First-principles data

Within DFT (r2SCAN), a Re contact to CdZnTe2(110) is found to have an interfacial energy σ of 1.79 J/m². Within r2SCAN+rVV10, tetragonal FeGa3 in P4_2/mnm is found to have an atomisation energy per atom of 3.62 eV/atom. Within DFT (r2SCAN), Cr2C in Pbcn is found to have a largest local spin moment inside an integration sphere of 1.88 Bohr magnetons and an energy of the most stable non-altermagnetic spin configuration with respect to the most stable altermagnetic one of -93 meV per magnetic atom. Within DFT (r2SCAN), OI-TiO2 is found to have a shear modulus G of 120 GPa and a Young's modulus of elasticity of 311 GPa. Experimentally, TiO2 (P42/mnm) has a shear modulus of 111.6 GPa (Hill average of measured elastic constants). Experimentally, TiO2 (phase not stated) has a Young's modulus of 283 GPa (298 K, isotropic average from single-crystal elastic constants). Within HSE06 + SOC, orthorhombic Hg2CdTeSe2 in Cmc2_1 is found to have a Seebeck coefficient at zero doping and T = 300 K of -433 μV/K, a Seebeck coefficient at zero doping and T = 600 K of -218 μV/K and a Seebeck coefficient at zero doping and T = 900 K of -157 μV/K. Within r2SCAN+rVV10, cubic V(110) on top of cubic GaN(110) is found to have a shortest distance across the interface of 1.88 angstrom and an interface dipole of 0.768 eV. Within DFT (r2SCAN), orthorhombic BaAg3F6 in Cmmm is found to have an Ag–F nearest-neighbor distance of 2.10 angstrom and a Ba–F nearest-neighbor distance of 2.60 angstrom. half-Heusler TiCoAs (16 GPa) was studied in TASK, where its calculated min. direct gap equals 2.591 eV. trigonal CaCu2Se2 in P-3m1 (with the lattice vectors of CaCu2S2) was studied in DFT (r2SCAN), where its average electron effective mass equals 0.19 m_0. orthorhombic KAgCO3 in Pcca was studied in DFT (r2SCAN), where its Pugh's ratio B/G equals 2.26, its longitudinal sound velocity v_L equals 3.96 km s⁻¹, its v_t equals 2.09 km s⁻¹, its Debye sound velocity v_D equals 2.34 km s⁻¹, its Debye temperature θ_D equals 286 K and its amorphous limit of the lattice thermal conductivity equals 0.77 W/m-K. Within DFT (r2SCAN), Ba2MgAg3Ga4 in P-4m2 is found to have a number of electrons in occupied 4p states per Ga atom of 2.7 and a mean energy of the filled gallium 4p states measured from the Fermi level of -1.92 eV. Within DFT (r2SCAN), trigonal TiGe3C4 in P3m1 is found to have a calculated min. direct gap of 1.804 eV. Within DFT (r2SCAN), orthorhombic LiNb2O5 in Cmcm is found to have a plasma frequency of 1.89 eV, a Fermi-surface rms average of v_F of 3.51 ×10⁵ m/s, a λ × ρ_0 of 48.6 ×10⁻¹⁶ Ω m², a lowest free-carrier plasma energy of 0.26 eV, a maximum plasma energy ħω_p of 3.19 eV and a ρ_0λ along the best axis of 17.1 ×10⁻¹⁶ Ω m². Within DFT (r2SCAN), orthorhombic V3Ni4Si4 in Immm (remark: metallic, and in good metals electrons carry most of the heat) is found to have a Pugh's ratio B/G of 1.71, a longitudinal sound velocity v_L of 7.14 km s⁻¹, a v_t of 4.09 km s⁻¹, a Debye sound velocity v_D of 4.54 km s⁻¹, a Debye temperature θ_D of 584 K and an amorphous limit of the lattice thermal conductivity of 1.6 W/m-K. body-centered cubic Pb (+0.5% strain applied along the [001] axis) was studied in MS2, where its DOS near E_F (about ±0.2 eV) equals 0.587 states/eV per atom and its average Fermi velocity equals 13.38 10⁵ m/s. tetragonal CuAlBPN4 in I-4 was studied in DFT (r2SCAN), where its compression modulus equals 268 GPa. hexagonal Ti5SiSb3 in P6_3/mcm was studied in DFT (r2SCAN), where its Im ε_inter at ħω = 0.5 eV equals 71, its Im ε_inter at ħω = 0.75 eV equals 54, its Im ε_inter at ħω = 1 eV equals 48, its Im ε_inter at ħω = 1.25 eV equals 33, its Im ε_inter at ħω = 1.5 eV equals 23 and its Im ε_inter at ħω = 2 eV equals 16. GeTiO3 in I4/m was studied in TPSS (remark: doubtful: it includes the strain energy of another functional's geometry), where its enthalpy of formation equals -2.23 eV/atom. trigonal HgSbP in P3m1 was studied in r2SCAN+rVV10, where its DOS at E_F with SOC equals 0.26 per eV per atom. hexagonal LiSrP in P-6m2 (under biaxial strain of +1.2% in the (11-20) plane) was studied in CHGNet 0.3.0 (machine-learned potential), where its energy relative to the unstrained structure equals 1.145 meV/atom and its mean in-plane stress σ_∥ (positive = tensile) equals 0.700 GPa. tetragonal Ca3Ta2O8 in I4_1/a (temperature: 300 K) was studied in DFT (r2SCAN), where its phonon frequency at 50% of cumulative κ_lat (grain size 100 nm) equals 53 1/cm and its phonon frequency at 90% of cumulative κ_lat (grain size 100 nm) equals 271 1/cm. cubic NiSbSe in P2_13 was studied in DFT (r2SCAN), where its enthalpy of formation equals -0.31 eV/atom. tetragonal NaGdPd2F8 in I422 was studied in DFT (r2SCAN), where its 300 K effective density of valence-band states N_V equals 1.7e+21 per cm³, its E(VB) − E(VB−1) in the spin channel of the valence-band maximum equals 0.00 eV and its splitting between the highest spin-up and highest spin-down valence states equals 0.00 eV. Within DFT (r2SCAN), tetragonal Ru5Al4Ge(101) in P4/mmm (a half-occupied layer of RuGe termination above RuAl) is found to have a workfunction of 4.09 eV. Within DFT (r2SCAN), zinc-blende GeSi is found to have a magnetization M of 0.00 μB per atom. Within PET-OMat-S (machine-learned potential), monoclinic Ag4SiGeSe6 in Cm is found to have a mean atomic volume of 26.1 Å3/atom. Within PBEsol+SOC, DyIrSi3 in I4mm (-2% uniaxial strain along [100]) is found to have a calculated energy band gap of 0.00 eV. hexagonal Hf4AlGeN2 in P-6m2 was studied in DFT (r2SCAN), where its size of the Ge NMR quadrupolar coupling C_Q equals 79.0 MHz, its highest ν_NQR(Ge) equals 13.2 MHz, its zz component of the N electric-field-gradient tensor in its principal axis system equals -0.15 ×10²¹ V/m², its η_Q(N) equals 0.00, its size of the N NMR quadrupolar coupling C_Q equals 0.075 MHz and its highest ν_NQR(N) equals 0.056 MHz. trigonal SrCa2As2 in P-3m1 (temperature: 600 K) was studied in r2SCAN+rVV10, where its 3rd-order/2nd-order force ratio in percent for thermal displacements with classical statistics equals 26, its 4ph percentage of the scattering rate of heat-carrying modes equals 15 and its coherence contribution to lattice thermal conductivity in percent equals 7. amorphous Nb0.8Sr0.2O1.6N0.4 deposited on GaN was studied in r2SCAN with hybrid band edges (remark: a learned potential made the glass; this method failed a lab check: barrier for electrons), where its conduction band discontinuity (insulator minus the semiconductor) equals 0.758 eV. A neutral vacancy on the Sr sublattice (4-fold site) in tetragonal Sr5BiAs2 in I4/mcm (32 atoms per supercell, pure elements as reference) was studied in SevenNet-l3i5 (machine-learned potential), where its E_form equals 1.34 eV. Within hybrid DFT (HSE06), tetragonal Ruddlesden-Popper Sr3Hf2O7 in I4/mmm is found to have a calculated energy band gap of 5.27 eV.